| Formula | Symmetry | Case | Method | Remark | Result | expt. |
|---|---|---|---|---|---|---|
| scheelite-type PbWO4 | I41/a | on the r2SCAN structure | G0W0 from PBE | - | computed minimum vertical gap between the valence and conduction bands 5.00 eV | optical gap 4.3 eV (exciton peak from polarized reflectivity) |
| monoclinic ZrTiN | No. 12 | - | DFT (r2SCAN) | - | modulus of elasticity 196 GPa; Poisson coefficient 0.30; mass density 5.89 g cm⁻³; inverse volume compressibility 165 GPa | - |
| rhombohedral GaGeSe | No. 166 | p-type conduction | HSE06 + SOC | - | thermopower at 300 K for a doping level of 1e+18 cm⁻³ 437 μV K⁻¹; thermopower at 300 K for a doping level of 1e+19 cm⁻³ 249 μV K⁻¹; thermopower at 300 K for a doping level of 1e+20 cm⁻³ 90 μV K⁻¹; thermopower at 300 K for a doping level of 1e+21 cm⁻³ 29 μV K⁻¹ | - |
| BaHf4N6 | Cmcm | - | DFT (r2SCAN) | - | elastic modulus c44 123 GPa; elastic modulus c55 87.0 GPa; elastic modulus c66 94.4 GPa | - |
| orthorhombic TaRuGe | No. 62 | - | DFT (r2SCAN) | - | E_f -0.40 eV atom⁻¹ | - |
| Y4C7 | P21/c | B on C's site, site 2a at 0 0 0 | r2SCAN with HSE06 band edges | - | transition level ε(+3/+2) measured from the VBM 0.28 eV; transition level ε(+3/+2) measured down from the CBM 0.02 eV; transition level ε(+2/+1) measured from the VBM 0.29 eV; transition level ε(+2/+1) measured down from the CBM 0.01 eV; transition level ε(+1/0) measured from the VBM 0.30 eV; transition level ε(+1/0) measured down from the CBM 0.00 eV | - |
| monoclinic Co2Pd5AuNi6 | No. 5 | - | DFT-PBEsol | - | V/N 12.5 Å³/atom | - |
| monoclinic Y3Zn4Si2 | No. 12 | - | DFT (r2SCAN) | - | average Bader volume per Y atom 16.0 Å³; average Bader volume per Zn atom 19.3 Å³; average Bader volume per Si atom 25.5 Å³ | - |
| rhombohedral Mg3Ni2Sn2 | No. 166 | - | DFT (r2SCAN) | - | absorptive part of the interband relative permittivity at 0.5 eV 47; absorptive part of the interband relative permittivity at 0.75 eV 16; absorptive part of the interband relative permittivity at 1 eV 9.1; absorptive part of the interband relative permittivity at 1.25 eV 13; absorptive part of the interband relative permittivity at 1.5 eV 22; absorptive part of the interband relative permittivity at 2 eV 20 | - |
| orthorhombic Ca3Al2Ge2 | No. 71 | - | r2SCAN + SOC | The undoped crystal's own electrons and holes change the coefficient by 10 μV/K or more up to 10²¹ per cm³ at 300 K, up to 10²¹ at 600 K and up to 10²¹ at 900 K, and the second set's often at heavier doping and lower temperature too. Those values, of which some even have their sign reversed, hang on the overlap, and on giving electrons and holes the same relaxation time. r2SCAN can close a real gap. HSE06 gives these bands no gap | Seebeck coefficient at zero doping and 300 K with 1/τ(E) ∝ DOS(E) -9 μV K⁻¹; Seebeck coefficient at zero doping and 600 K with 1/τ(E) ∝ DOS(E) -12 μV K⁻¹; Seebeck coefficient at zero doping and 900 K with 1/τ(E) ∝ DOS(E) -9 μV K⁻¹ | - |
| ITO glass (Sn:In = 51:49) | - | - | r2SCAN+rVV10 | a learned potential made the glass | harmonic c_V at 100 K 0.160 J g⁻¹ K⁻¹; harmonic c_V at 150 K 0.234 J g⁻¹ K⁻¹; harmonic c_V at 200 K 0.292 J g⁻¹ K⁻¹; harmonic c_V at 250 K 0.335 J g⁻¹ K⁻¹; harmonic c_V at 300 K 0.366 J g⁻¹ K⁻¹; harmonic c_V at 400 K 0.405 J g⁻¹ K⁻¹ | - |
| monoclinic C8H4MnO4 | No. 13 | - | r2SCAN+rVV10 | - | modulus of elasticity in shear 13.0 GPa; modulus of elasticity 32.5 GPa; Poisson coefficient 0.25; mass density 2.11 g cm⁻³; inverse volume compressibility 18.3 GPa; universal anisotropic index 4.0 | - |
| tetragonal Ti4Ga3Hg | No. 139 | using the Ti4Cu3Hg cell parameters | hybrid DFT (HSE06) | - | lowest optical phonon frequency at Γ (imaginary shown as negative) 106.0 cm-1 | - |
| Na5I4Cl | I4/mmm | - | hybrid DFT (HSE06) | - | computed minimum vertical gap between the valence and conduction bands 4.78 eV; computed energy gap including spin-orbit interaction 4.41 eV; computed E_g^dir (with SOC) 4.41 eV | - |
| triclinic TlCu3In6SiTe13 | No. 1 | - | Boltzmann equation in r2SCAN+rVV10 | - | r2SCAN BTE coherent share of κ_lat at 300 K 14.00 %; r2SCAN Boltzmann-transport lattice thermal conductivity anisotropy (highest/lowest direction) at 300 K 1.15; 300 K lattice thermal conductivity (LTC) in the lowest-κ direction from r2SCAN Boltzmann transport calculations 0.67 W/m-K; ⟨Γ/ω⟩ (phonon BTE, r2SCAN, 300 K) 2.30 %; isotropically averaged lattice contribution to the thermal conductivity at 300 K (vdW-corrected r2SCAN) 0.71 W/m-K | - |
| ZrO2 glass | - | gold interstitial defect | hybrid DFT (HSE06) | this method missed its lab check; a learned potential made the glass | standard deviation over sites of the vertical charge transition level above the VBM, charge +3 to +2 0.42 eV; standard deviation over sites of the vertical charge transition level above the VBM, charge +2 to +3 0.26 eV; standard deviation over sites of the vertical charge transition level above the VBM, charge +2 to +1 0.39 eV; standard deviation over sites of the vertical charge transition level above the VBM, charge +1 to +2 0.16 eV; standard deviation over sites of the vertical charge transition level above the VBM, charge 0 to +1 0.22 eV; standard deviation over sites of the vertical charge transition level above the VBM, charge 0 to -1 0.16 eV | - |
| Ge3Pb2C3 | Fmm2 | - | hybrid DFT (HSE06) | - | lowest optical phonon frequency at Γ (imaginary shown as negative) 81.22 cm-1 | - |
| monoclinic Pt5Sb2 | No. 15 | - | DFT (r2SCAN) | - | density of states at the Fermi energy including spin-orbit interaction 0.46 per eV per atom | - |
| tetragonal Ba3In2O5Se | No. 123 | p-type conduction | r2SCAN + SOC | The undoped crystal's own electrons and holes change the coefficient by 10 μV/K or more up to 10¹⁹ per cm³ at 900 K, and the second set's often at heavier doping and lower temperature too. Those values hang on the gap, and on giving electrons and holes the same relaxation time. r2SCAN usually makes a gap too narrow. HSE06 gives these bands a gap of 1.31 eV | thermopower at 900 K for a doping level of 1e+18 cm⁻³ 79 μV K⁻¹; thermopower at 900 K for a doping level of 1e+19 cm⁻³ 485 μV K⁻¹; thermopower at 900 K for a doping level of 1e+20 cm⁻³ 306 μV K⁻¹; thermopower at 900 K for a doping level of 1e+21 cm⁻³ 145 μV K⁻¹ | - |
| cubic NaPrTe2 | No. 227 | hydrogen interstitial defect | DD-RSH-CAM | 4f levels left out | transition level ε(+1/−1) measured from the VBM 1.10 eV; transition level ε(+1/−1) measured down from the CBM 0.77 eV | - |
| monoclinic Pb2CdUO6 | No. 14 | electrons as charge carriers | HSE06 + SOC | The electrons are so heavy that they may hop rather than move in bands, which the calculation assumes | thermopower at 300 K for a doping level of 1e+18 cm⁻³ -752 μV K⁻¹; thermopower at 300 K for a doping level of 1e+19 cm⁻³ -554 μV K⁻¹; thermopower at 300 K for a doping level of 1e+20 cm⁻³ -356 μV K⁻¹; thermopower at 300 K for a doping level of 1e+21 cm⁻³ -166 μV K⁻¹ | - |
| monoclinic chromium aluminum carbide (Cr2AlC) | No. 12 | - | rev-vdW-DF2 | - | DOS near E_F (about ±0.4 eV) 0.884 states/eV per atom; spin polarization near the Fermi level -14.46 %; largest single-site spin moment (m_max) 0.651 Bohr magnetons | - |
| VSn3S3Se5 | Pm | - | DFT (LDA) | - | DOS near E_F (about ±0.4 eV) 0.388 states/eV per atom; spin polarization near the Fermi level 16.68 %; largest single-site spin moment (m_max) 0.338 Bohr magnetons | - |
| monoclinic Fe3In4 | No. 12 | - | DFT (r2SCAN) | - | total magnetic moment per atom 0.00 μB/atom | - |